Calculated properties

PBEsol+DMFT run on Fe2WCSn (P4/mmm), +2% biaxial strain in the (001) plane finished: electronic specific heat coefficient Cel/T = 132.70 mJ/(mol K²)
PBEsol+DMFT run on LuCoIrGe2 (I-4m2) finished: electronic specific heat coefficient Cel/T = 6.050 mJ/(mol K²)
PBEsol+DMFT run on hexagonal VSn (No. 191) finished: electronic specific heat coefficient Cel/T = 7.414 mJ/(mol K²)
PBEsol+DMFT run on monoclinic VSCl (No. 12) finished: electronic specific heat coefficient Cel/T = 18.549 mJ/(mol K²)
PBEsol+DMFT run on VMoN2 (P-6m2), (11-20) surface, 7.0 Å film finished: electronic specific heat coefficient Cel/T = 7.732 mJ/(mol K²)
PBEsol+DMFT run on L10 TiIr, +5.4% shear deformation between [001] and [100] finished: electronic specific heat coefficient Cel/T = 5.346 mJ/(mol K²)
PBEsol+DMFT run on trigonal Ti3IrCo2 (No. 164) finished: electronic specific heat coefficient Cel/T = 38.520 mJ/(mol K²)
PBEsol+DMFT run on tetragonal Li4Rh2AlGa (No. 115) finished: electronic specific heat coefficient Cel/T = 6.280 mJ/(mol K²)
PBEsol+DMFT run on tetragonal LaNiAs2 (100) surface (No. 129), slab thickness = 7.9 Å finished: electronic specific heat coefficient Cel/T = 10.240 mJ/(mol K²)
PBEsol+DMFT run on hexagonal NbAuIn (No. 194) finished: electronic specific heat coefficient Cel/T = 9.924 mJ/(mol K²)
PBEsol+DMFT run on hexagonal Hf3PdCu2Zn3 (No. 189) finished: electronic specific heat coefficient Cel/T = 12.672 mJ/(mol K²)
PBEsol+DMFT run on CaRh2Al2 (P4/mbm), (100) surface, 3.7 Å film finished: electronic specific heat coefficient Cel/T = 7.975 mJ/(mol K²)
PBEsol+DMFT run on NiAsTe (Pmn21) finished: electronic specific heat coefficient Cel/T = 4.719 mJ/(mol K²)
PBEsol+DMFT run on CoAlSi (F-43m) finished: electronic specific heat coefficient Cel/T = 5.352 mJ/(mol K²)
PBEsol+DMFT run on tetragonal AuCoP (No. 129), keeping the RhCoP lattice finished: electronic specific heat coefficient Cel/T = 5.820 mJ/(mol K²)
PBEsol+DMFT run on trigonal Zr2VSSe5 (No. 156) finished: electronic specific heat coefficient Cel/T = 84.969 mJ/(mol K²)
PBEsol+DMFT run on Pt4Ni5 (I4/mmm), +1.6% biaxial strain in the (001) plane, other dimensions held finished: electronic specific heat coefficient Cel/T = 84.006 mJ/(mol K²)
PBEsol+DMFT run on orthorhombic V3GaN (No. 63) finished: electronic specific heat coefficient Cel/T = 14.010 mJ/(mol K²)
PBEsol+DMFT run on Zn5NiSe8 (F-43m) finished: electronic specific heat coefficient Cel/T = 32.12 mJ/(mol K²)
PBEsol+DMFT run on rhombohedral Mn2Fe3Co3 (No. 166) finished: electronic specific heat coefficient Cel/T = 49.408 mJ/(mol K²)
PBEsol+DMFT run on monoclinic HfTiZr2O2 (No. 6), Pm site ordering, fraction of unlike pairs = 46% finished: electronic specific heat coefficient Cel/T = 4.608 mJ/(mol K²)
PBEsol+DMFT run on orthorhombic RuZr2N (No. 71) finished: electronic specific heat coefficient Cel/T = 10.276 mJ/(mol K²)
PBEsol+DMFT run on monoclinic CoNi5 (No. 10), under biaxial strain of +0.5% in the (100) plane finished: electronic specific heat coefficient Cel/T = 136.44 mJ/(mol K²)
PBEsol+DMFT run on tetragonal Ti2Co (No. 139), under uniaxial strain of -1.2% in the [110] direction finished: electronic specific heat coefficient Cel/T = 8.472 mJ/(mol K²) [experimental value: Ti2Co (Fd-3m): Sommerfeld coefficient 5.85 mJ/(mol K²) (by heat capacity, on a single crystal)]
PBEsol+DMFT run on monoclinic HfNb4 (No. 12) finished: electronic specific heat coefficient Cel/T = 19.215 mJ/(mol K²)
PBEsol+DMFT run on ScTi2N2 (Immm), (010) surface, 4.1 Å film finished: electronic specific heat coefficient Cel/T = 8.835 mJ/(mol K²)
PBEsol+DMFT run on rhombohedral ScRh4In3 (No. 166) finished: electronic specific heat coefficient Cel/T = 10.136 mJ/(mol K²)
PBEsol+DMFT run on tetragonal TaPd2Ni (No. 123) finished: electronic specific heat coefficient Cel/T = 22.640 mJ/(mol K²)
PBEsol+DMFT run on Sr2Mo2NO5 (P4/mmm) finished: electronic specific heat coefficient Cel/T = 8.35 mJ/(mol K²)
PBEsol+DMFT run on orthorhombic LaNiSn2 (No. 63) finished: electronic specific heat coefficient Cel/T = 5.148 mJ/(mol K²)
PBEsol+DMFT run on ZrRhPdAu (Pmmm), -1.6% uniaxial strain along [010] finished: electronic specific heat coefficient Cel/T = 1.312 mJ/(mol K²)
PBEsol+DMFT run on tetragonal SrNi2Si2N (100) surface (No. 139), slab thickness = 5.7 Å finished: electronic specific heat coefficient Cel/T = 6.342 mJ/(mol K²)